DFT results

formula  symmetry  system  method  remark  result  observed
tetragonal ScNiC₂  P4/nmm, tetragonal  -  DFT (PBEsol)  -  N(E) within ~0.2 eV of EF 0.424 states/eV per atom  -
cubic Cu₂CoSn  F-43m, cubic  -  SCAN  -  N(E) within ~0.2 eV of EF 0.670 states/eV per atom; mean magnitude of the group velocity on the Fermi surface 4.816 10⁵ m/s  -
tetragonal SrFeHgGa₂  P4/mmm, tetragonal  -  rSCAN  not the ground state; doubtful  N(E) within ~0.2 eV of EF 0.352 states/eV per atom  -
L12 Fe₃Ga  -  -  DFT (PBEsol)  -  N(E) within ~0.2 eV of EF 0.562 states/eV per atom; mean magnitude of the group velocity on the Fermi surface 2.601 10⁵ m/s; degree of spin polarisation around EF -0.16 %; largest on-site spin moment 2.340 Bohr magnetons  Fe3Ga (Fm-3m): ordered moment 1.7 μB (for Fe)
(110)-oriented tetragonal Ag₇Cu₃ surface  P4/mmm, tetragonal  8.1 Å thick  DFT (PBEsol)  -  N(E) within ~0.2 eV of EF 0.264 states/eV per atom  -
LaCo2Ga  R-3m  -  hybrid DFT (HSE06)  -  N(E) within ~0.2 eV of EF 0.409 states/eV per atom; degree of spin polarisation around EF -10.90 %; Voigt–Reuss–Hill shear modulus 32.62 GPa; aggregate Young's modulus Y (VRH) 84.81 GPa; stiffness matrix element C11 166.5 GPa; stiffness matrix element C12 44.58 GPa  -
orthorhombic MnFeCo₂Ni₄  Pmm2, orthorhombic  -  DFT (PBEsol)  -  N(E) within ~0.2 eV of EF 1.005 states/eV per atom; degree of spin polarisation around EF -9.03 %; largest on-site spin moment 3.005 Bohr magnetons  -
trigonal AsP  P-3m1, trigonal  P = 2 GPa  TM  -  N(E) within ~0.2 eV of EF 0.161 states/eV per atom; mean magnitude of the group velocity on the Fermi surface 7.572 10⁵ m/s  -
ZrSi2-type HfGe₂  -  +2% uniaxial deformation along [001], cell otherwise fixed  optB86b-vdW  -  N(E) within ~0.2 eV of EF 0.282 states/eV per atom  -
(110)-oriented tetragonal Hf₂ZrC₃ surface  I4/mmm, tetragonal  4.6 Å thick  DFT (r2SCAN)  -  N(E) within ~0.2 eV of EF 0.076 states/eV per atom  -
tetragonal Ti₅Ag₃  P-4m2, tetragonal  -  DFT (PBEsol)  -  N(E) within ~0.2 eV of EF 1.282 states/eV per atom; degree of spin polarisation around EF 14.24 %; Voigt–Reuss–Hill shear modulus 53.23 GPa; aggregate Young's modulus Y (VRH) 140.3 GPa; stiffness matrix element C11 222.4 GPa; stiffness matrix element C12 80.60 GPa  -
L12 TiPd₃  -  -2.4% [111] uniaxial strain  WC+SOC  -  N(E) within ~0.2 eV of EF 0.593 states/eV per atom; mean magnitude of the group velocity on the Fermi surface 2.026 10⁵ m/s  -
monoclinic In₂Zr₂Se₃S₃  Pm, monoclinic  -  hybrid DFT (HSE06)  -  N(E) within ~0.2 eV of EF 0.395 states/eV per atom  -
(100)-oriented tetragonal Zr₄NiCu surface  I422, tetragonal  13.1 Å thick  MGGAC  doubtful: the average over energy may be far from the value at the Fermi level itself, and can even change the other way  N(E) within ~0.2 eV of EF 1.049 states/eV per atom  -
V7Ru5  Cmmm  (010) surface, 12.6 Å film  DFT (LDA)  -  N(E) within ~0.2 eV of EF 0.899 states/eV per atom  -
cubic Ba₂RuZnO₆  Fm-3m, cubic  -  PBEsol+SOC  not the ground state  N(E) within ~0.2 eV of EF 0.524 states/eV per atom; largest on-site spin moment 1.180 Bohr magnetons; maximum on-site orbital magnetic moment (absolute value) 0.058 Bohr magnetons  -
Ni2ZrTi  C2/m  -  DFT (r2SCAN)  -  N(E) within ~0.2 eV of EF 0.553 states/eV per atom  -
rhombohedral Ti₃C  R-3c, rhombohedral  with the lattice vectors of Ti₃O  DFT (r2SCAN)  -  N(E) within ~0.2 eV of EF 0.682 states/eV per atom  -
hexagonal CoSiN₂  P6₃/mmc, hexagonal  -  hybrid DFT (HSE06)  -  N(E) within ~0.2 eV of EF 0.479 states/eV per atom; Voigt–Reuss–Hill shear modulus 87.26 GPa; aggregate Young's modulus Y (VRH) 230.2 GPa; stiffness matrix element C11 257.0 GPa; stiffness matrix element C12 90.41 GPa; stiffness matrix element C13 205.1 GPa  -
(100)-oriented tetragonal Cu₂NiAsS₄ surface  I-42m, tetragonal  10.4 Å thick  DFT (r2SCAN)  -  N(E) within ~0.2 eV of EF 0.430 states/eV per atom  -
tetragonal Pd₄Sn₂BiSb  I-4m2, tetragonal  with the lattice vectors of Au₄Sn₂BiSb  DFT (r2SCAN)  -  N(E) within ~0.2 eV of EF 0.526 states/eV per atom  -
tetragonal MgAu₂Ga  P4/mmm, tetragonal  -  DFT (PBEsol)  -  N(E) within ~0.2 eV of EF 0.282 states/eV per atom; Voigt–Reuss–Hill shear modulus 15.62 GPa; aggregate Young's modulus Y (VRH) 44.66 GPa; stiffness matrix element C11 151.8 GPa; stiffness matrix element C12 67.48 GPa; stiffness matrix element C13 96.85 GPa  -
(110)-oriented tetragonal Fe₃Co₂ surface  P4/mmm, tetragonal  5.9 Å thick  DFT (r2SCAN)  -  N(E) within ~0.2 eV of EF 0.571 states/eV per atom; degree of spin polarisation around EF -52.73 %; largest on-site spin moment 3.141 Bohr magnetons  -
cubic Ca₄Fe  Pm-3m, cubic  -  hybrid DFT (HSE06)  -  N(E) within ~0.2 eV of EF 0.588 states/eV per atom; degree of spin polarisation around EF -5.43 %; largest on-site spin moment 3.033 Bohr magnetons  -